DFT results

ZrN(110) with an Au(111) overlayer; r2SCAN+rVV10; work of separation 2.88 J/m2; min(W_sep, 2γ_metal) 2.45 J/m2; angle of contact 0 degrees; metal–substrate distance 2.30 Å
BeNH (P4/nmm); HSE06 hybrid DFT; calculated min. direct gap 4.65 eV; calculated electronic band gap Eg with SOC included 4.65 eV
Heusler ScPd2Sn (Fm-3m), +2% uniaxial strain along [001]; r2SCAN meta-GGA; phonon-limited basal-plane resistivity at room temperature 49.64 μΩ-cm; phonon resistivity ρph parallel to c at room temperature 46.38 μΩ-cm; electron-phonon coupling constant λ 0.777; 300 K electron mean free path 3.596 nm [experimental value: unstrained ScPd2Sn (Fm-3m): electron–phonon coupling constant = 0.52 (polycrystal, by McMillan's formula, inverted McMillan formula from Tc and the Debye temperature); unstrained ScPd2Sn (Fm-3m): resistivity = 86.38 μΩ cm (polycrystal, 300 K, ac van der Pauw four-probe)]
KSrCrCl6 (P-31c); r2SCAN+U+rVV10; electric field gradient Vzz at K 0.145 ×10²¹ V/m²; EFG asymmetry (K) 0.00; K NQCC (absolute value) 0.211 MHz; highest pure quadrupole resonance frequency of potassium 0.106 MHz; electric field gradient Vzz at Sr 4.60 ×10²¹ V/m²; EFG asymmetry (Sr) 0.00